First-principles data

Ga4N3As (Cm) by vdW-DF3-opt2 → D(E) averaged from about 0.4 eV below to about 0.4 eV above E_F 0.073 states/eV per atom
B33 nickel titanium (Cmcm), (021) surface plane, outermost layer Ni, subsurface Ti by r2SCAN → specific surface energy 2.76 J/m2
trigonal NaPbInCl6 (P-31c) by r2SCAN → E_g (r2SCAN, no SOC) 3.47 eV
cubic UCo4In (F-43m) by PET-OMat-S (machine-learned potential) → G_VRH 48.22 GPa, VRH Young's modulus 131.3 GPa, C11 202.3 GPa, C12 135.7 GPa, C44 61.79 GPa, VRH Poisson's ratio 0.361
rhombohedral CaBi2ZrO6 (R3) by r2SCAN → maximum longitudinal piezoelectric modulus e 4.48 C m⁻², magnitude of the hydrostatic piezoelectric coefficient d_h 40.9 pC/N, maximum g_33 over all directions 163 mV m/N, largest electromechanical coupling k_t² 47.0 %, k²_max (thickness-shear mode) 77.5 %, largest thin-film piezoelectric coefficient e_31,f 7.01 C m⁻²
PtN2O2 (R-3m) by HSE06+D3 → volume 13.8 A^3/atom
orthorhombic La3P2S (Immm) by r²SCAN+rVV10 → electron occupation of the 5d subshell per lanthanum atom 1.9, electron occupation of the 4f subshell per lanthanum atom 0.2, centroid of the occupied La 4f PDOS (E_F = 0) -2.34 eV, electron occupation of the 3p subshell per phosphorus atom 3.8, centroid of the occupied P 3p PDOS (E_F = 0) -2.46 eV, electron occupation of the 3p subshell per sulfur atom 4.6
monoclinic Na3FeS3 (P21/c) by r2SCAN → volume 21.8 A^3/atom; vs lab value: volume 22.30 Å³/atom (diffraction)